{"compound": "Bi2Ba6AsN", "space_group": "P2_1/c", "method": "r2SCAN+rVV10", "ratio of bulk to shear moduli (K/G)": 2.35, "v_l [km/s]": 2.99, "shear-wave speed c_s [km/s]": 1.56, "mean sound velocity v_m [km/s]": 1.74, "Debye temperature θ_D [K]": 153, "glass limit of κ_lat [W/m·K]": 0.30}
{"compound": "MgLa2O4", "space_group": "I4/mmm", "method": "DFT (r2SCAN)", "ratio of bulk to shear moduli (K/G)": 1.72, "v_l [km/s]": 6.42, "shear-wave speed c_s [km/s]": 3.68, "mean sound velocity v_m [km/s]": 4.09, "Debye temperature θ_D [K]": 510, "glass limit of κ_lat [W/m·K]": 1.3}
{"compound": "WTe2", "space_group": "C2/m", "method": "r2SCAN+rVV10", "remark": "metallic, and in good metals electrons carry most of the heat", "ratio of bulk to shear moduli (K/G)": 1.81, "v_l [km/s]": 2.81, "shear-wave speed c_s [km/s]": 1.58, "mean sound velocity v_m [km/s]": 1.76, "Debye temperature θ_D [K]": 176, "glass limit of κ_lat [W/m·K]": 0.37, "measured": "WTe2 (Pmn21): Debye temperature = 134 K (from the heat capacity)"}
{"compound": "BeAg2GeS4", "space_group": "I-4", "method": "DFT (r2SCAN)", "ratio of bulk to shear moduli (K/G)": 3.20, "v_l [km/s]": 4.74, "shear-wave speed c_s [km/s]": 2.23, "mean sound velocity v_m [km/s]": 2.51, "Debye temperature θ_D [K]": 276, "glass limit of κ_lat [W/m·K]": 0.70}
{"compound": "AlCu2LaGe", "space_group": "P4/nmm", "method": "DFT (r2SCAN)", "remark": "metallic, and in good metals electrons carry most of the heat", "ratio of bulk to shear moduli (K/G)": 1.70, "v_l [km/s]": 5.15, "shear-wave speed c_s [km/s]": 2.95, "mean sound velocity v_m [km/s]": 3.28, "Debye temperature θ_D [K]": 371, "glass limit of κ_lat [W/m·K]": 0.89}
{"compound": "Sc10Ge6C", "space_group": "P-31m", "method": "DFT (r2SCAN)", "remark": "metallic, and in good metals electrons carry most of the heat", "ratio of bulk to shear moduli (K/G)": 1.28, "v_l [km/s]": 6.38, "shear-wave speed c_s [km/s]": 3.95, "mean sound velocity v_m [km/s]": 4.35, "Debye temperature θ_D [K]": 485, "glass limit of κ_lat [W/m·K]": 1.1}
{"compound": "Mn2V3O8", "space_group": "C2/m", "method": "r2SCAN+U", "ratio of bulk to shear moduli (K/G)": 3.08, "v_l [km/s]": 6.85, "shear-wave speed c_s [km/s]": 3.26, "mean sound velocity v_m [km/s]": 3.67, "Debye temperature θ_D [K]": 492, "glass limit of κ_lat [W/m·K]": 1.5}
{"compound": "K2TcI6", "space_group": "P21/c", "method": "r2SCAN+rVV10", "ratio of bulk to shear moduli (K/G)": 2.71, "v_l [km/s]": 2.19, "shear-wave speed c_s [km/s]": 1.09, "mean sound velocity v_m [km/s]": 1.22, "Debye temperature θ_D [K]": 108, "glass limit of κ_lat [W/m·K]": 0.21}
{"compound": "C2H6N6O2", "space_group": "Cc", "method": "r2SCAN+rVV10", "ratio of bulk to shear moduli (K/G)": 2.63, "v_l [km/s]": 4.56, "shear-wave speed c_s [km/s]": 2.29, "mean sound velocity v_m [km/s]": 2.57, "Debye temperature θ_D [K]": 373, "glass limit of κ_lat [W/m·K]": 1.2}
{"compound": "ordered HfAs0.25P0.75", "space_group": "R-3m", "method": "DFT (r2SCAN)", "remark": "metallic, and in good metals electrons carry most of the heat", "ratio of bulk to shear moduli (K/G)": 1.78, "v_l [km/s]": 5.04, "shear-wave speed c_s [km/s]": 2.86, "mean sound velocity v_m [km/s]": 3.18, "Debye temperature θ_D [K]": 359, "glass limit of κ_lat [W/m·K]": 0.86}
{"compound": "Bi2CuSe4O12", "space_group": "P2_1/c", "method": "DFT (r2SCAN)", "ratio of bulk to shear moduli (K/G)": 2.02, "v_l [km/s]": 3.22, "shear-wave speed c_s [km/s]": 1.76, "mean sound velocity v_m [km/s]": 1.96, "Debye temperature θ_D [K]": 235, "glass limit of κ_lat [W/m·K]": 0.61}
{"compound": "ZnRh6Ni", "space_group": "C2/m", "method": "DFT (r2SCAN)", "remark": "metallic, and in good metals electrons carry most of the heat", "ratio of bulk to shear moduli (K/G)": 2.11, "v_l [km/s]": 5.89, "shear-wave speed c_s [km/s]": 3.18, "mean sound velocity v_m [km/s]": 3.55, "Debye temperature θ_D [K]": 445, "glass limit of κ_lat [W/m·K]": 1.2}
{"compound": "NiTi2O10P2", "space_group": "P2_1/c", "method": "r2SCAN+U", "ratio of bulk to shear moduli (K/G)": 1.76, "v_l [km/s]": 7.42, "shear-wave speed c_s [km/s]": 4.21, "mean sound velocity v_m [km/s]": 4.69, "Debye temperature θ_D [K]": 618, "glass limit of κ_lat [W/m·K]": 1.7}
{"compound": "YN", "space_group": "P6_3/mmc", "method": "DFT (r2SCAN)", "ratio of bulk to shear moduli (K/G)": 2.48, "v_l [km/s]": 6.51, "shear-wave speed c_s [km/s]": 3.33, "mean sound velocity v_m [km/s]": 3.73, "Debye temperature θ_D [K]": 431, "glass limit of κ_lat [W/m·K]": 1.1}
{"compound": "nowackiite (Zn3Cu6As4S12)", "method": "DFT (r2SCAN)", "ratio of bulk to shear moduli (K/G)": 2.19, "v_l [km/s]": 5.03, "shear-wave speed c_s [km/s]": 2.68, "mean sound velocity v_m [km/s]": 2.99, "Debye temperature θ_D [K]": 334, "glass limit of κ_lat [W/m·K]": 0.81}
{"compound": "PbAsF7", "space_group": "P-1", "method": "r2SCAN+rVV10", "ratio of bulk to shear moduli (K/G)": 2.05, "v_l [km/s]": 3.35, "shear-wave speed c_s [km/s]": 1.82, "mean sound velocity v_m [km/s]": 2.03, "Debye temperature θ_D [K]": 260, "glass limit of κ_lat [W/m·K]": 0.72}
{"compound": "ZrZn6Ba6S14", "space_group": "I4/mcm", "method": "r2SCAN+rVV10", "ratio of bulk to shear moduli (K/G)": 1.84, "v_l [km/s]": 4.59, "shear-wave speed c_s [km/s]": 2.58, "mean sound velocity v_m [km/s]": 2.87, "Debye temperature θ_D [K]": 295, "glass limit of κ_lat [W/m·K]": 0.65}
{"compound": "NiPt3Al2", "space_group": "Cmmm", "method": "DFT (r2SCAN)", "remark": "metallic, and in good metals electrons carry most of the heat", "ratio of bulk to shear moduli (K/G)": 2.77, "v_l [km/s]": 4.84, "shear-wave speed c_s [km/s]": 2.39, "mean sound velocity v_m [km/s]": 2.68, "Debye temperature θ_D [K]": 334, "glass limit of κ_lat [W/m·K]": 0.93}
{"compound": "TaZrTe4", "space_group": "P-3m1", "method": "r2SCAN+rVV10", "remark": "metallic, and in good metals electrons carry most of the heat", "ratio of bulk to shear moduli (K/G)": 1.37, "v_l [km/s]": 2.85, "shear-wave speed c_s [km/s]": 1.73, "mean sound velocity v_m [km/s]": 1.91, "Debye temperature θ_D [K]": 186, "glass limit of κ_lat [W/m·K]": 0.37}
{"compound": "Be2BaN2", "space_group": "I4/mcm", "method": "DFT (r2SCAN)", "ratio of bulk to shear moduli (K/G)": 1.65, "v_l [km/s]": 6.47, "shear-wave speed c_s [km/s]": 3.75, "mean sound velocity v_m [km/s]": 4.16, "Debye temperature θ_D [K]": 521, "glass limit of κ_lat [W/m·K]": 1.4}
{"compound": "BiTeO4", "space_group": "C2", "method": "DFT (r2SCAN)", "ratio of bulk to shear moduli (K/G)": 2.18, "v_l [km/s]": 4.08, "shear-wave speed c_s [km/s]": 2.17, "mean sound velocity v_m [km/s]": 2.43, "Debye temperature θ_D [K]": 300, "glass limit of κ_lat [W/m·K]": 0.81}
{"compound": "N2H8PdCl6", "space_group": "P2_1/c", "method": "r2SCAN+rVV10", "ratio of bulk to shear moduli (K/G)": 1.90, "v_l [km/s]": 3.62, "shear-wave speed c_s [km/s]": 2.01, "mean sound velocity v_m [km/s]": 2.24, "Debye temperature θ_D [K]": 280, "glass limit of κ_lat [W/m·K]": 0.75}
{"compound": "Ag4NiF7", "space_group": "P-1", "method": "r2SCAN+U", "remark": "metallic, and in good metals electrons carry most of the heat", "ratio of bulk to shear moduli (K/G)": 3.61, "v_l [km/s]": 3.51, "shear-wave speed c_s [km/s]": 1.58, "mean sound velocity v_m [km/s]": 1.78, "Debye temperature θ_D [K]": 223, "glass limit of κ_lat [W/m·K]": 0.66}
{"compound": "SnPt3Sc4", "space_group": "R-3m", "method": "DFT (r2SCAN)", "remark": "metallic, and in good metals electrons carry most of the heat", "ratio of bulk to shear moduli (K/G)": 4.23, "v_l [km/s]": 4.13, "shear-wave speed c_s [km/s]": 1.75, "mean sound velocity v_m [km/s]": 1.98, "Debye temperature θ_D [K]": 222, "glass limit of κ_lat [W/m·K]": 0.60}